DFT results

Within r2SCAN+rVV10, BP (111)A [F-43m] covered by GaN (0001)B [P6<sub>3</sub>mc], lattice match 2 is found to have a work of separation of 4.66 J/m², a shortest distance across of 1.59 Å and an interface dipole of -1.49 eV.

Within GGA-PBEsol, triclinic C<sub>4</sub>H<sub>12</sub>I<sub>4</sub>N<sub>2</sub> (space group P-1, no. 2) (under 6 GPa pressure) (remark: without LO-TO splitting) is found to have a top optical phonon of 3055 cm-1.

Within r²SCAN, Mg2GeSiSb4 (space group I-4) is found to have a hole mass (harmonic mean over directions) of 0.170 m_e.

monoclinic Ba<sub>12</sub>Pd<sub>5</sub>Pt (space group C2/m, no. 12) was studied in r2SCAN+rVV10, where its bulk modulus equals 14 GPa.

Within GGA-PBEsol, hexagonal YZnIn (space group P-6m2, no. 187) is found to have a density of states within about 0.2 eV of the Fermi level of 0.622 states/eV per atom, a mean Fermi velocity of 5.135 10⁵ m/s and an energy relative to the C2/m structure of -1.00 meV/atom.

Within r2SCAN+rVV10, monoclinic NiC<sub>2</sub>N<sub>2</sub>H<sub>4</sub>S<sub>4</sub> (space group P2<sub>1</sub>/c, no. 14) is found to have an electron density of states mass of 6.4 m_e, an effective density of conduction states at 300 K of 4e+20 per cm³, a distance to the next conduction band of 0.00 eV, a hole density of states mass of 22 m_e, an effective density of valence states at 300 K of 2.5e+21 per cm³ and a distance to the next valence band of 0.00 eV.

Within r²SCAN, rhombohedral Ca<sub>3</sub>(PO<sub>4</sub>)<sub>2</sub> (space group R-3, no. 148) is found to have a volume of 11 Å³/atom. Experiment gives Ca3(PO4)2 (R-3m) a volume of 11.42 Å³/atom (diffraction).

Sc8AlC4 (space group I4/m) was studied in r²SCAN, where its density equals 3.23 g/cm³.

Within r²SCAN, hexagonal Ca<sub>3</sub>C<sub>3</sub>Se (space group P-6m2, no. 187) (remark: signs depend on the cell's orientation) is found to have a second-harmonic coefficient (d22) of -6.45 pm/V.

TcZn2Zr3 (space group P4/mmm, tetragonal) was studied in r²SCAN, where its volume equals 18 Å³/atom.

Within the study of adsorption in HSE06 (starting from r2SCAN's structures), the (0001) surface of YCu2P2 (space group P-3m1) (slab: large) is found to have an adsorption energy of H by HSE06 of -0.33 eV.

trigonal Sc<sub>7</sub>Hf<sub>2</sub> (space group P-31m, no. 162) was studied in PET-OMAD-S (machine-learned potential), where its shear modulus (Hill average) equals 27.28 GPa, its Young's modulus (Hill average) equals 70.83 GPa, its elastic constant C11 equals 100.9 GPa, its elastic constant C12 equals 40.48 GPa, its elastic constant C13 equals 33.74 GPa and its elastic constant C33 equals 108.5 GPa.

orthorhombic Mg<sub>5</sub>Zn<sub>2</sub>O<sub>7</sub> (space group Cmc2<sub>1</sub>, no. 36) was studied in HSE, where its calculated band gap equals 4.4 eV.

Within HSE, the (102) facet of tetragonal Ba<sub>4</sub>SrSn<sub>5</sub>O<sub>15</sub> (space group P4/mmm, no. 123) (SnO<sub>2</sub> termination above BaO, SnO<sub>2</sub>, BaO, SnO<sub>2</sub>, BaO, SnO<sub>2</sub> and BaO, from the bulk band edges) is found to have a surface electron affinity of 3.5 eV.

Li2US4 (space group Imma) was studied in HSE, where its calculated least direct gap equals 1.67 eV, its calculated band gap with spin-orbit coupling equals 1.33 eV and its calculated least direct gap with spin-orbit coupling equals 1.33 eV.

rhombohedral GeAs<sub>2</sub>Te<sub>4</sub> (space group R-3m, no. 166) was studied in r2SCAN+rVV10 (remark: doubtful: the gap is so narrow that the bands may be inverted), where its hole mass (harmonic mean over directions) equals 0.156 m_e.

monoclinic Ba<sub>2</sub>Zn<sub>3</sub>F<sub>10</sub> (space group C2/m, no. 12) was studied in r²SCAN, where its electrons per atom (filled shells, Ba 5p) equals 6.0, its band centre from the valence band top (filled shells, Ba 5p) equals -9.59 eV, its electrons per atom (filled shells, Zn 3d) equals 10, its band centre from the valence band top (filled shells, Zn 3d) equals -2.99 eV, its electrons per atom (filled shells, F 2p) equals 5.8 and its band centre from the valence band top (filled shells, F 2p) equals -2.52 eV.

Within r2SCAN+rVV10, Cs2Gd6N2Te7 (space group C2/m) (at 600 K) is found to have a median free path (heat carriers) of 8.0 nm, a median speed (heat carriers) of 1.5 km/s and a median lifetime (heat carriers) of 5.6 ps.

Within r2SCAN with HSE06 band edges, a lanthanum substitutional on aluminum in α-Al<sub>2</sub>O<sub>3</sub> is found to have a unpaired electrons (charge +1) of 1 and a unpaired electrons (charge 0) of 0.00.

rhombohedral In<sub>3</sub>Al<sub>2</sub>As<sub>5</sub> (space group R3m, no. 160) (under uniaxial strain of +4.5% in the [0001] direction, other dimensions fixed) was studied in HSE, where its calculated smallest direct gap equals 0.556 eV, its energy relative to the unstrained cell equals 19.87 meV/atom and its uniaxial stress, positive in tension equals 5.228 GPa.

amorphous Sr0.6Mg0.4O1 on 4H-SiC was studied in r2SCAN with hybrid band edges (remark: a learned potential made the glass; this method failed a lab check: barrier for electrons), where its electron barrier equals -0.51 eV.

Within r2SCAN+rVV10, CsUOBr4 (space group C2/m) is found to have a sizes of spin moments (with spin-orbit coupling, U) of 0.87 μB.

monoclinic Sc<sub>5</sub>Cu<sub>2</sub>Ga<sub>5</sub> (space group C2/m, no. 12) was studied in r²SCAN, where its interband ε2 (0.5 eV) equals 42, its interband ε2 (0.75 eV) equals 32, its interband ε2 (1 eV) equals 29, its interband ε2 (1.25 eV) equals 28, its interband ε2 (1.5 eV) equals 26 and its interband ε2 (2 eV) equals 22.

cubic Rh<sub>3</sub>BiH (space group Pm-3m, no. 221) was studied in r²SCAN, where its states at Fermi level with spin-orbit coupling equals 0.61 per eV per atom.

cubic Ho<sub>4</sub>Rh<sub>7</sub>Ge<sub>6</sub> (space group Im-3m, no. 229) was studied in r²SCAN, where its reflectance (450 nm) equals 45 %, its reflectance (550 nm) equals 56 %, its reflectance (633 nm) equals 56 % and its reflectance (650 nm) equals 56 %.

Within HSE06+SOC, electrons in As2Se2S (space group R3m) is found to have a highest power factor over relaxation time (300 K) of 23 ×10¹⁰ W/(m K² s), a highest power factor over relaxation time (600 K) of 61 ×10¹⁰ W/(m K² s) and a highest power factor over relaxation time (900 K) of 100 ×10¹⁰ W/(m K² s).

orthorhombic MgPtZn<sub>3</sub> (space group Cmcm, no. 63) was studied in r²SCAN, where its colour CIELAB (L*) equals 87, its colour CIELAB (a*) equals -2, its colour CIELAB (b*) equals 6 and its colour CIELAB (C*) equals 7.

trigonal ReMo<sub>2</sub>Se<sub>4</sub>Te<sub>2</sub> (space group P3m1, no. 156) was studied in PBEsol+DMFT, where its largest lasting moment of a d shell in the paramagnet equals 0.105 μB, its largest instantaneous moment of a d shell equals 1.774 μB and its mass enhancement of the quasiparticles equals 1.025.

Within r2SCAN+U shifted to the HSE06 gap, CaLaV2O6 (space group Pm) is found to have a calculated onset above band gap of 0.19 eV, an onset of direct absorption at 10 per μm of 1.82 eV and an efficiency of an ideal solar cell 0.5 μm thick by direct absorption of 23.8 %.

tetragonal Li<sub>2</sub>MgSbH (space group P4/mmm, no. 123) was studied in r²SCAN, where its calculated band gap with spin-orbit coupling equals 0.00 eV.

Within r2SCAN with HSE06 band edges, a lithium substitutional on magnesium in rhombohedral Mg<sub>3</sub>V<sub>2</sub>O<sub>8</sub> (space group R-3m, no. 166) (at the defect's most favorable μ limit) (remark: further charges may be stable) is found to have a formation energy with Fermi level at valence band top (charge 0) of 2.50 eV and a formation energy with Fermi level at valence band top (charge -1) of 3.52 eV.

Within HSE, tetragonal TaMo<sub>2</sub>O<sub>6</sub> (space group P4<sub>2</sub>/mnm, no. 136) is found to have an energy of formation of -2.2 eV/atom.